Computed values

Q: What does r2SCAN+rVV10 give for KSi4(SeH)3Se7 [R3]?
A: The volume is 28.8 Å3/atom.

Task: estimate the DFT-r2SCAN result for NiZrS2 [P3m1].
Answer: magnetic moment per atom 0.00 Bohr magnetons per atom

Task: estimate the DFT-r2SCAN result for ε-FeO(OH) [Pmn21].
Answer: volume 8.3 Å3/atom
Measurements on it find a volume of 8.19 Å³/atom (diffraction).

Q: What does DFT-r2SCAN give for LuNiSi$_{2}$ [#63]?
A: The incompressibility is 138 GPa.

Q: What does DFT-PBE give for TaSiC$_{2}$ [#156]?
A: The density of states within about 0.2 eV of the Fermi energy is 0.482 states/eV per atom and the average Fermi velocity is 3.322 10⁵ m/s.

Q: What does optB86b-vdW give for Ta2TeSe3 [P63mc]?
A: The magnetic moment per atom is 0.00 Bohr magnetons per atom.

Task: estimate the VASP (PBEsol) result for 4H-SiC, doped with 10^19.95 cm⁻³ Al, grown at 2200 °C with anion share 0.5 and 10^−1 bar of hydrogen (remark: hydrogen from H2 or its compound with the anion, whichever gives it the lower chemical potential).
Answer: log₁₀ of the valence-band hole concentration in cm⁻³ 19.32, log₁₀ of the charge carried by compensating defects in e per cm³ 16.25 and solute supersaturation Δμ -0.662 eV

Q: What does DFT-r2SCAN give for SrPtO$_{3}$ [#63]?
A: The magnetic moment per atom is 0.00 Bohr magnetons per atom.

Q: What does DFT-r2SCAN give for Na$_{2}$MnCl$_{4}$ [#55]?
A: The largest local spin magnetic moment μ$_{spin}$ is 4.445 μB.

Q: What does PBEsol, harmonic give for CaPtSn [Pnma] (element: Sn)?
A: The lowest zone-centre optic phonon wavenumber calculated with PBEsol (negative when imaginary) is 45 1/cm, the highest Γ-point phonon frequency without LO-TO splitting (PBEsol) is 209 1/cm, the lowest phonon frequency at cell-doubling q-points (PBEsol, negative if imaginary) is 31 1/cm, the PBEsol minimum phonon frequency ω$_{min}$ (negative if imaginary, otherwise set to 0) is 0 1/cm, the PBEsol highest phonon frequency ω$_{max}$ is 209 1/cm and the PBEsol mean phonon frequency ⟨ω⟩ is 128 1/cm.

Task: estimate the r2SCAN+D4 result for As$_{3}$PO$_{2}$S$_{3}$ [#11].
Answer: theoretical density 3.30 g/cm³

Task: estimate the r2SCAN+U, scaled to measurement result for KSr$_{5}$TaO$_{8}$ [#71] (ion: Mn4+).
Answer: Mn⁴⁺ ²E line position calculated with r²SCAN+U 1.90 eV

Task: estimate the DFT-PBE result for akimotoite (MgSiO3) [R-3] (at 9 GPa).
Answer: volume 8.7 Å3/atom
When MgSiO3 (R-3) at ambient pressure is measured, the volume is 8.75 Å³/atom (diffraction).

Q: What does DFT-PBEsol give for NbP [#109] (at 12 GPa)?
A: The volume is 14.7 Å3/atom.

Task: estimate the r2SCAN+rVV10 result for Ti$_{2}$PbC MAX phase.
Answer: theoretical density 8.48 g/cm³, ΔE vs. competing phases -37 meV atom⁻¹, cohesive energy per atom 5.87 eV per atom and D(E$_{F}$) 0.50 per eV per atom
When Ti2PbC (P63/mmc) is measured, the density is 8.55 g/cm³ (theoretical density from lattice parameters).

Task: estimate the r2SCAN+U result for Rb$_{3}$MnF$_{6}$ [#88].
Answer: theoretical density 4.00 g/cm³ and ΔE vs. competing phases -15 meV atom⁻¹